{"formula": "NiMnIO₆", "sg": "C2/c, No. 15", "xc": "HSE06", "computed energy band gap [eV]": 1.2}
{"formula": "GaAs3O9", "sg": "P21/c", "xc": "HSE06", "computed energy band gap [eV]": 4.8}
{"formula": "C7H5NO5Pb", "sg": "P21/c", "xc": "HSE06", "computed energy band gap [eV]": 3.7}
{"formula": "Cs16W7O29", "sg": "P1", "xc": "HSE06", "computed energy band gap [eV]": 3.2}
{"formula": "Sc₄ZrN₄", "sg": "I4/m, No. 87", "xc": "OFR2", "computed energy band gap [eV]": 0.0}
{"formula": "Li₆UO₆", "sg": "R-3m, No. 166", "xc": "DSH", "computed energy band gap [eV]": 6.5}
{"formula": "InGaAl₆As₈", "sg": "Cm, No. 8", "xc": "HSE06", "computed energy band gap [eV]": 1.9}
{"formula": "RbYS₂", "sg": "P6₃/mmc, No. 194", "observed": "RbYS2 (R-3m): band gap = 4.04 eV (doped, band edge in photoluminescence excitation)", "xc": "DD-RSH-CAM+SOC", "computed energy band gap [eV]": 4.1}